Simulation summary

Calculations on monoclinic CeNa₃I₄Br₂ [C2] with r2SCAN+U yield an EFG tensor eigenvalue Vzz for Br of 7.85 ×10²¹ V/m², an EFG asymmetry (Br) of 0.25, a size of the Br NMR quadrupolar coupling CQ of 58.6 MHz and a highest-frequency Br NQR line of 29.6 MHz.

Experiment gives ZrO2 (P21/c) a band gap of 5.5 eV. Experiment gives ZrO2 (monoclinic, P21/c) a smallest direct gap of 5.3 eV (electron energy loss spectroscopy). With GW (G0W0@r2SCAN), we obtain for orthorhombic ZrO₂ [Pca2₁] a theoretical smallest valence-to-conduction band separation at the same k-point of 5.97 eV, a Z_VBM of 0.76, a quasiparticle weight at the conduction band minimum of 0.81, a theoretical Eg^SOC of 5.80 eV and a theoretical direct band gap with SOC of 5.97 eV.

Calculations on TiZn2Al [P4/mmm] with DFT-PBEsol yield a Debye temperature derived from elastic moduli of 495.4 K.

With DFT-r2SCAN, we obtain for tetragonal Al₂Cu₂Sc [I4/mmm] an average Bader volume of Sc of 12.3 Å³, an average Bader volume of Cu of 23.9 Å³ and an average Bader volume of Al of 9.7 Å³.

Calculations on Pa6UN12 [R-3] with r2SCAN shifted to the HSE06 gap yield an index of refraction at 589 nm for light polarized perpendicular to the c-axis of 3.19 and a c-axis refractive index at 589 nm of 3.13.

Calculations on triclinic C₁₄H₁₄Cl₂ZnN₂O [P1̄] (constrained to the C₁₄H₁₄Cl₂HgN₂O lattice) with PBEsol+D3(BJ) yield a theoretical minimum direct energy gap of 2.124 eV.

Calculations on a neutral Au-on-Zn antisite (10-fold site) in CaAu2Zn5 [Immm] (24-atom cell) with DFT-PBEsol yield a DOS within ~0.4 eV of EF of 0.377 states/eV per atom.

With DFT-r2SCAN, we obtain for rhombohedral AgIr₂Sc₄ [R3̄m] a PDOS(EF) of scandium 3d orbitals per eV per atom of Sc of 0.62, a PDOS(EF) of iridium 5d orbitals per eV per atom of Ir of 0.12 and a PDOS(EF) of silver 4d orbitals per eV per atom of Ag of 0.057.

Calculations on cubic ReCs₂I₆ [Fm3̄m] with r2SCAN+rVV10 yield a net magnetization of 0.00 μ_B/atom.

Calculations on orthorhombic InNaK₂Sb₂ [Cmce] with r2SCAN+rVV10 yield an EFG tensor eigenvalue Vzz for Na of -0.129 ×10²¹ V/m², an EFG asymmetry (Na) of 0.98, a size of the Na NMR quadrupolar coupling CQ of 0.324 MHz, a highest-frequency Na NQR line of 0.186 MHz, an EFG tensor eigenvalue Vzz for In of -1.09 ×10²¹ V/m² and an EFG asymmetry (In) of 0.28.

With DFT-r2SCAN, we obtain for rhombohedral Ga₃BP₄ [R3m] (remark: doubtful) an orientationally averaged electronic relative permittivity εr,∞ of 9.578 and an orientationally averaged refractive index in the long-wavelength limit of 3.095.

Calculations on MgBeTe2 [I-42d] with diffusion Monte Carlo on cohesion (with LDA's fixed nodes) yield a cohesive energy E_coh from diffusion quantum Monte Carlo of 3.18 eV atom⁻¹.

With DFT-r2SCAN, we obtain for monoclinic IrScB [C2/m] (spin polarisation off) a formation energy of -0.83 eV atom⁻¹.

Calculations on 1L-BiTeBr/1L-HgI₂ with r2SCAN+rVV10 yield an interlayer binding energy per unit area of 8.04 meV/Å^2, a d_interlayer of 3.52 Å and an interface dipole energy of 0.0400 eV.

Calculations on monoclinic Ag₂Y₂Te₃Se [Cm] with r2SCAN and r2SCAN+rVV10 yield an index of refraction (polarization at polar angle 2° from z, azimuth 180° from x) of 2.987, an index of refraction (polarization at polar angle 88° from z, azimuth 0° from x) of 3.093 and a refractive index for polarisation parallel to the b-axis of 3.122.

Calculations on trigonal Cr₄Al₂Se₉ [P3̄c1] with DFT-r2SCAN yield an ab-plane effective electron mass of 0.63 mₑ and a me* along c of 0.55 mₑ.

With DFT-r2SCAN, we obtain for tetragonal MnSrPF [P4/nmm] a vibrational contribution to the free energy at 50 K of 38 meV atom⁻¹, a vibrational contribution to the free energy at 100 K of 35 meV atom⁻¹, a vibrational contribution to the free energy at 200 K of 21 meV atom⁻¹, a vibrational contribution to the free energy at 298 K of -4 meV atom⁻¹, a vibrational contribution to the free energy at 600 K of -123 meV atom⁻¹ and a vibrational contribution to the free energy at 1000 K of -338 meV atom⁻¹.

With DFT-r2SCAN, we obtain for tetragonal AuPdLa₄ [P4/mcc] a logarithmic volume derivative of the magnetic moment of 0.40 and a K of 47.5 GPa.

With LAK, we obtain for monoclinic Mo₃TaZr₂ [P2/m] (remark: doubtful: it includes the strain energy of another functional's geometry) a formation energy of 0.14 eV atom⁻¹.

With DFT-r2SCAN, we obtain for Ta2Ni2Pt [P4/mbm] a wavelength of the dip in reflectivity of 650 nm and a dip reflectivity R_dip of 46 %.

Calculations on PbGe7SeTe7 [Cm] (-4.5% uniaxial strain along [100]) with DFT-PBEsol yield a volume per atom of 26.5 Å^3/atom.

With r2SCAN+rVV10, we obtain for monoclinic Ca₄SbAsI₂ [P2/m] an electron effective mass for density of states calculations of 0.76 mₑ, an effective density of states in the conduction band at 300 K of 1.6e+19 per cm³, an energy difference between the first and second conduction bands of 0.04 eV, a hole effective mass mp* of 0.83 mₑ, a hole DOS effective mass of 1.3 mₑ and an effective density of states at the valence band edge at 300 K of 3.9e+19 per cm³.

Calculations on orthorhombic PtNi [Cmm2] with DFT-r2SCAN yield a ρ × λ (worst axis) of 11.5 ×10⁻¹⁶ Ω m² and a transport spin polarization of 28 %.

With DFT-r2SCAN, we obtain for tetragonal Al₃GaAg₄La₂ [P4̄m2] a ħω_p of 4.73 eV, an rms electron group velocity at EF of 5.49 ×10⁵ m/s, a resistivity–mean free path product (ρλ) of 13.0 ×10⁻¹⁶ Ω m², a smallest intraband plasma frequency of 3.70 eV, a maximum Drude plasma frequency of 5.16 eV and a ρ × λ (best axis) of 11.0 ×10⁻¹⁶ Ω m².

With DFT-r2SCAN, we obtain for orthorhombic Dy₃NS₃ [Pnma] an average Bader volume of Dy of 15.6 Å³, an average Bader volume of N of 15.5 Å³ and an average Bader volume of S of 28.0 Å³.

With r2SCAN+U, we obtain for tetragonal MoGaMnO₆ [P4₂nm] a size of the Ga NMR quadrupolar coupling CQ of 6.14 MHz, a highest-frequency Ga NQR line of 3.48 MHz, an EFG tensor eigenvalue Vzz for Mo of 10.1 ×10²¹ V/m², an EFG asymmetry (Mo) of 0.87, a size of the Mo NMR quadrupolar coupling CQ of 5.36 MHz and a highest-frequency Mo NQR line of 1.45 MHz.

With r2SCAN+U, we obtain for ZnMn3O7 [R-3] a bulk modulus of 115 GPa.

Calculations on tetragonal CuSr₂TeO₆ [I4/m] with r2SCAN+U yield a bulk modulus of 134 GPa.

Calculations on the (101̄) surface of monoclinic Zn₂Eu₂P₃ [C2/m] with r2SCAN+rVV10 yield a WF of 3.80 eV.

With HSE06+SOC, we obtain for holes in the valence band of cubic Ca₂NF [Fd3̄m] (remark: The holes are so heavy that they may hop rather than move in bands, which the calculation assumes) a thermopower at 900 K for a doping level of 1e+18 cm⁻³ of 924 uV/K, a thermopower at 900 K for a doping level of 1e+19 cm⁻³ of 725 uV/K, a thermopower at 900 K for a doping level of 1e+20 cm⁻³ of 527 uV/K and a thermopower at 900 K for a doping level of 1e+21 cm⁻³ of 328 uV/K.

Calculations on antisite Ga on the Ag sublattice (Ga_Ag) in chalcopyrite GaAgS₂ with r2SCAN with HSE06 band edges (remark: further charges may be stable) yield an emission FWHM at 300 K for hole capture in charge state 0 of 0.44 eV.

With r2SCAN+rVV10, we obtain for monoclinic C₃₈H₃₂As₂ [C2] an elastic constant C11 of 18.9 GPa, an elastic constant C12 of 7.6 GPa, an elastic constant C13 of 8.6 GPa, an elastic constant C22 of 11.5 GPa, an elastic constant C23 of 9.8 GPa and an elastic constant C33 of 13.0 GPa.